First-principles data

## tetragonal Ca₂Pt₃CuSi₄ (#115)
PBEsol with spin–orbit coupling results
phonon energy below which half of the resistivity at 77 K lies: 8.0 meV

## tetragonal Ba₂Ga₇Ge (#115)
r2SCAN results
permittivity at 633 nm (ε1): 0.38
permittivity at 633 nm (ε2): 25

## Heusler ScPt₂Al
GW (G0W0 from PBEsol) results
computed band gap: 0.00 eV

## orthorhombic iron diarsenide (#58)
r2SCAN results
volume: 15.0 Å³/atom
measured: volume = 15.19 Å³/atom (diffraction)

## tetragonal EuRh₂Ge₂ (#139)
r2SCAN results
field gradient Vzz (Eu): -10.1 ×10²¹ V/m²
field gradient's asymmetry (Eu): 0.00
quadrupole coupling size (Eu): 222 MHz
highest NQR line (Eu): 66.5 MHz
field gradient Vzz (Rh): -0.96 ×10²¹ V/m²
field gradient's asymmetry (Rh): 0.00

## monoclinic CaBiO₃ (#15)
r2SCAN results
elastic constant (C44): 36.8 GPa
elastic constant (C55): 64.0 GPa
elastic constant (C66): 58.0 GPa
elastic constant (C15): 2.6 GPa
elastic constant (C25): 9.3 GPa
elastic constant (C35): -10.1 GPa

## Be3Cd3SeTe5 (P3m1)
HSE06 results
computed band gap: 1.57 eV

## monoclinic Ca₂NbN₃ (#15), V_N, Wyckoff site 8f, x = 0.14, y = 0.44, z = 0.06
DD-RSH-CAM results
remark: further charges may be stable
transition level above valence band (+3/+2): 0.77 eV
transition level below conduction band (+3/+2): 1.73 eV
transition level above valence band (+2/+1): 1.46 eV
transition level below conduction band (+2/+1): 1.04 eV